Calculations on Ag2BeSnSe4 (space group I-42m) with r2SCAN+rVV10 yield an incompressibility of 59 GPa.
Calculations on europium holmium tantalum oxide (Eu2HoTaO6) (space group P21/c) (600 K) with r²SCAN yield a median phonon MFP for thermal transport of 16 nm, a median heat-carrier speed of 2.4 km/s and a median lifetime of heat-carrying phonons of 6.0 ps.
With r²SCAN, we obtain for cerium iron silicide (CeFeSi) (space group P4/nmm) a formation energy of -0.47 eV per atom.
With r2SCAN+rVV10, we obtain for tetragonal MoO2(101)/rhombohedral As(0001) a work of separation of 0.866 J/m^2 and a minimum interfacial distance of 2.60 angstrom.
Calculations on C10H10ClNO3 (space group P21) with r2SCAN+rVV10 yield a stiffness matrix element C44 of 7.8 GPa, a stiffness matrix element C55 of 5.7 GPa, a stiffness matrix element C66 of 6.6 GPa, a stiffness matrix element C15 of 2.4 GPa, a stiffness matrix element C25 of -0.5 GPa and a stiffness matrix element C35 of -1.3 GPa.
With r²SCAN, we obtain for CaNi2RhGa4 intermetallic (space group R-3m) an imaginary part of the interband dielectric function at 0.5 eV of 41, an imaginary part of the interband dielectric function at 0.75 eV of 42, an imaginary part of the interband dielectric function at 1 eV of 20, an imaginary part of the interband dielectric function at 1.25 eV of 25, an imaginary part of the interband dielectric function at 1.5 eV of 24 and an imaginary part of the interband dielectric function at 2 eV of 13.
Calculations on C14H8Br2S2 (space group C2/c) with r2SCAN+rVV10 yield an average atomic basin volume of carbon from Bader analysis of 10.0 Å^3, an average atomic basin volume of hydrogen from Bader analysis of 6.1 Å^3, an average atomic basin volume of sulfur from Bader analysis of 23.3 Å^3 and an average atomic basin volume of bromine from Bader analysis of 36.6 Å^3.
With HISS, we obtain for zirconium selenide (ZrSe) (space group P-6m2) (cell parameters taken from ZrTe) a theoretical band gap of 0.00 eV.
Calculations on Ba2In5As5 (space group Pnma) with r2SCAN+rVV10 yield an atomic volume of 28.3 Å³ per atom. In experiments on it, the volume is 28.03 Å³/atom (293 K, diffraction).
With r2SCAN shifted to the HSE06 gap + SOC, we obtain for TeSeI2 (space group Cm) a long-wavelength refractive index of 3.49, an ε_∞ of 12.2, a real part of the complex refractive index at 589 nm of 4.25, a birefringence in the long-wavelength limit of 0.560, an optical anisotropy Δn (589 nm) of 1.850 and a threshold energy for direct absorption of 1 per micrometer of 0.91 eV.
Calculations on SrLa2Rh9 intermetallic (space group R-3m) with r²SCAN yield a density of 9.87 g/cm^3.
Calculations on BaIr2GeP (space group I4mm) with r²SCAN yield a CIE 1976 lightness of 74, an a* (CIELAB colour) of -1, a b* (CIELAB color) of 13 and a CIELAB chroma C* of 13.
Calculations on CuAg5 (space group P4/mmm) with r²SCAN yield an incompressibility of 110 GPa.
Calculations on the (100) surface of PbVO3Cl (space group Pnma) (Pb termination above O) with r2SCAN+rVV10 yield a surface energy per unit area of 0.33 J/m^2.
Calculations on strontium gallium oxide (Sr2GaO4) (space group I4/mmm) with GGA-PBEsol yield an atomic volume of 13.4 Å³ per atom.
With HSE06, we obtain for calcium manganese tin germanide (Ca4Mn4Sn3Ge) (space group I4mm) (remark: not the ground state; doubtful) a formation energy of -0.48 eV per atom.
Calculations on Pnma CuSbS2(100) on I222 Ag2BaSnSe4(001) with r2SCAN+rVV10 with HSE06 band edges yield an E_v(film) - E_v(substrate) of -0.46 eV and an E_c(film) - E_c(substrate) of 0.31 eV.
Calculations on the (001) surface of barium tin oxide (Ba4Sn3O10) (space group Cmce) (half a plane of O termination above O, from the bulk band edges) with HSE06 yield a surface IP of 7.17 eV.
Calculations on AuGeSb (space group C2) with r2SCAN+rVV10 yield an imaginary part of the interband dielectric function at 0.5 eV of 11, an imaginary part of the interband dielectric function at 0.75 eV of 16, an imaginary part of the interband dielectric function at 1 eV of 16, an imaginary part of the interband dielectric function at 1.25 eV of 15, an imaginary part of the interband dielectric function at 1.5 eV of 17 and an imaginary part of the interband dielectric function at 2 eV of 39.
Calculations on A15 Nb3Te(110)/orthorhombic Gd3GaO6(110) with r2SCAN+rVV10 yield a minimum interfacial distance of 2.03 angstrom and a potential step due to the interface dipole of 1.52 eV.
Calculations on scandium tin telluride (Sc2SnTe4) (space group C2/m) (300 K) with r2SCAN+rVV10 yield a cubic force at classical thermal amplitudes (% of harmonic) of 22, a 100 × τ_4ph⁻¹/τ_total⁻¹ for heat-carrying modes of 9 and a coherences' conductivity κ_C as a percentage of total lattice thermal conductivity of 8.
Calculations on n-type carriers in CaMg2SbAs (space group P3m1) with r2SCAN + SOC yield a Seebeck coefficient α for a doping density of 1e+18/cm³ at 300 K of -545 μV/K, a Seebeck coefficient α for a doping density of 1e+19/cm³ at 300 K of -348 μV/K, a Seebeck coefficient α for a doping density of 1e+20/cm³ at 300 K of -165 μV/K and a Seebeck coefficient α for a doping density of 1e+21/cm³ at 300 K of -41 μV/K.
Calculations on the (010) surface of SrLaMnTaO6 (space group Pc) (ending in O over O) with r2SCAN+U yield a local magnetic moment of the topmost Mn atoms of 3.97 Bohr magnetons.
Calculations on magnesium bismuth arsenide (Mg6Bi3As) (space group Ia-3) with HSE06 yield a theoretical lowest direct bandgap of 1.05 eV.